First-principles data

DFT (r2SCAN) predicts that Sc6Ta3N7 [R-3m] has a calculated energy band gap of 0.00 eV.
DFT (r2SCAN) predicts that AgLi [I41/amd] has an average volume per atom of 16.1 A^3/atom. In experiments on AgLi (Pm-3m), the volume is 15.90 Å³/atom (diffraction).
hybrid DFT (HSE06) predicts that ilmenite-type ZnSiO3 [R-3] has a calculated direct gap Eg^dir of 6.15 eV, a D_calc of 5.23 g/cc and a signed distance to the hull of all other phases (positive above) of 142 meV/atom. Measurements on it find a density of 5.253 g/cm³ (ilmenite, X-ray density, powder X-ray diffraction).
DFT-PBE gives a two-dimensional structure of tin(II) oxide (SnO) (remark: doubtful) a conduction-band effective mass of 0.63 m_e.